Computed values

Al2Se5 (C2/m); r2SCAN+D3(BJ); shortest Al–neighbor distance in the first coordination shell 2.334 Å; maximum first-shell bond length around aluminum 2.444 Å
CoY6Br10 (P-1); r2SCAN+rVV10 and HSE06; highest polar LO phonon frequency 279 1/cm
IrKS2 (R3m), +3% uniaxial strain along [0001]; PET-OMAD-S+D3(BJ) (machine-learned potential); E_strain 4.383 meV per atom; σ_uniaxial (tensile > 0) 2.477 GPa
Au3RuNb10Ta2 (Pmmm); r2SCAN; n(Ta 5d) per atom summed over filled states 3.9; E_F-referenced center of mass of the occupied Ta 5d partial DOS -2.24 eV; n(Nb 4d) per atom summed over filled states 4.3; E_F-referenced center of mass of the occupied Nb 4d partial DOS -2.15 eV; n(Ru 4d) per atom summed over filled states 7.2; E_F-referenced center of mass of the occupied Ru 4d partial DOS -2.82 eV
RhRuBaAs2 (I-4m2); r2SCAN; free-carrier plasma frequency 3.36 eV; root-mean-square Fermi velocity 4.64 ×10⁵ m/s; electrical resistivity times electron MFP 22.2 ×10⁻¹⁶ Ω m²; plasma frequency along the direction where it is lowest 2.42 eV; ħω_p (max) 3.75 eV; ρ × λ (best axis) 18.1 ×10⁻¹⁶ Ω m²
InLaAs (P4/nmm); r2SCAN+rVV10; incompressibility 62 GPa
Cu2MoO7Se (P21/c); HSE06; high-frequency dielectric constant 3.85; refr. index 1.96; linear birefringence 0.173; normal-incidence reflectivity from ε_∞ 0.106; electronic polarizability volume 17.0 Å³ per formula unit
CoTlLiF6 (P42nm); r2SCAN+U; electric field gradient V_zz at Li -0.033 ×10²¹ V/m²; EFG asymmetry (Li) 0.16; Li quadrupolar coupling magnitude 0.032 MHz; maximum lithium nuclear quadrupole resonance (NQR) frequency 0.016 MHz; electric field gradient V_zz at Tl 11.9 ×10²¹ V/m²; EFG asymmetry (Tl) 0.50
K2CuSe2O6 (C2/m); r2SCAN+U; n(O 2p) per atom summed over filled states 5.0; VBM-referenced center of mass of the occupied O 2p partial DOS -2.43 eV
Sc3As2S (Immm); r2SCAN; ħω_ph at 50% of cumulative ρ(77 K) 22 meV
C2H6Cl5TaTe (Cmc21); rVV10; cell volume per atom 17.3 Å^3/atom [measured: volume 17.25 Å³/atom (100 K, diffraction)]
Pt2Rh3Ru4 (C2/m); r2SCAN; cell volume per atom 13.9 Å^3/atom
FeTa5 (P4/mmm), (110) slab, 4.5 Å film; HISS; net magnetic moment μ 0.14 μB/atom
rhombohedral Al4C3 (R-3m), +1.12% shear strain between [0001] and [11-20]; SevenNet-l3i5+D3(BJ) (machine-learned potential); E_strain 0.453 meV per atom; τ 1.139 GPa
AuGa (P63/mmc); HSE06; lowest zone-center optical phonon frequency (negative if imaginary) 51.08 1/cm
Bi2Ge2O7 (C2/m); r2SCAN; Fröhlich coupling constant α for electrons 2.20; electron polaron binding energy 119 meV; conduction-band polaron mass 0.81 m_0; Fröhlich coupling constant α for holes 3.47; hole-polaron binding energy E_b 190 meV; effective mass of the hole polaron 2.9 m_0
Ba3SnO4 (Pmn21); r2SCAN (remark: signs depend on the cell's orientation); d31 (SHG) 2.77 pm/V; d33 (SHG) -1.78 pm/V; d32 (SHG) 0.95 pm/V
NpYAs2 (P4/mmm); r2SCAN; interband contribution to ε_2 at 3 eV 8.9; interband contribution to ε_2 at 5 eV 9.3
ScAlN2 (Pmc21), interstitial N; r2SCAN with HSE06 band edges; free-to-bound emission linewidth at 300 K (electron capture in charge state 0) 0.62 eV
Ir2Ba3O7 (I4/mmm); r2SCAN; incompressibility 140 GPa
Ga4Cr2O9 (P-3c1); r2SCAN+U; n(Ga 4s) per atom summed over filled states 0.5; VBM-referenced center of mass of the occupied Ga 4s partial DOS -6.42 eV; n(Ga 4p) per atom summed over filled states 0.7; VBM-referenced center of mass of the occupied Ga 4p partial DOS -4.48 eV; n(Cr 3d) per atom summed over filled states 4.1; VBM-referenced center of mass of the occupied Cr 3d partial DOS -2.00 eV
Zn3AgCuLa (P-6m2); r2SCAN; λ_dip (reflectance) 600 nm; reflectivity at the dip wavelength 56 %
I41/amd Mg2NF(001)/Pbam PbZrO3(001); r2SCAN+rVV10; W_sep 2.61 J/m^2; minimum interfacial distance 1.97 Å; interface dipole -0.63 eV
zircon-type lutetium orthovanadate, +0.8% biaxial strain in the (001) plane; PBEsol; cell volume per atom 12.8 Å^3/atom [measured: unstrained LuVO4 (I41/amd): volume 12.80 Å³/atom (298 K, diffraction)]
Fd-3m ZrMo2(100)/P21/c La2Si2O7(011); r2SCAN+rVV10; minimum interfacial distance 2.12 Å; interface dipole 2.51 eV
PbSrCl4 (I41/amd); r2SCAN+rVV10; electric field gradient V_zz at Cl -1.89 ×10²¹ V/m²; EFG asymmetry (Cl) 0.98; Cl quadrupolar coupling magnitude 3.73 MHz; maximum chlorine nuclear quadrupole resonance (NQR) frequency 2.15 MHz
PuCrCdO6 (P-31c); r2SCAN+U; electric field gradient V_zz at Cd -1.18 ×10²¹ V/m²; EFG asymmetry (Cd) 0.00; electric field gradient V_zz at Cr -0.088 ×10²¹ V/m²; EFG asymmetry (Cr) 0.00; Cr quadrupolar coupling magnitude 0.320 MHz; maximum chromium nuclear quadrupole resonance (NQR) frequency 0.160 MHz
ordered RuCoSi0.75Ge0.25 (Pm); r2SCAN; net magnetic moment μ 0.44 μB/atom
GaAlSc (Cmcm); HSE06; DOS near E_F (about ±0.2 eV) 0.411 states/eV per atom; G_VRH 54.62 GPa; Hill-averaged Young's modulus 135.7 GPa; Poisson's ratio from the Hill-averaged bulk and shear moduli 0.243; longitudinal sound speed in the polycrystalline material 6.126 km/s; polycrystalline transverse sound velocity 3.571 km/s
In3Au2PdSc3 (P-62m); r2SCAN; shear modulus G 49.1 GPa; E-modulus 127 GPa; Poisson ratio 0.30; ρ 9.09 g/cm3; hydrostatic bulk modulus 102 GPa; elastic anisotropy (universal index) 0.86
Al2Sn(BO3)2F2 (I41/amd), Si on B's site; r2SCAN with HSE06 band edges; N_unpaired (q = +1) 0.00; N_unpaired (q = 0) 1; N_unpaired (q = -1) 0.00; N_unpaired (q = -2) 1; N_unpaired (q = -3) 0.00
strontium fluoroberyllate (SrBeF4) (P21/c), hole-type charge carriers; HSE06 + SOC (remark: The holes are so heavy that they may hop rather than move in bands, which the calculation assumes); thermopower at 300 K for a doping level of 1e+18 cm⁻³ 790 uV/K; thermopower at 300 K for a doping level of 1e+19 cm⁻³ 592 uV/K; thermopower at 300 K for a doping level of 1e+20 cm⁻³ 394 uV/K; thermopower at 300 K for a doping level of 1e+21 cm⁻³ 198 uV/K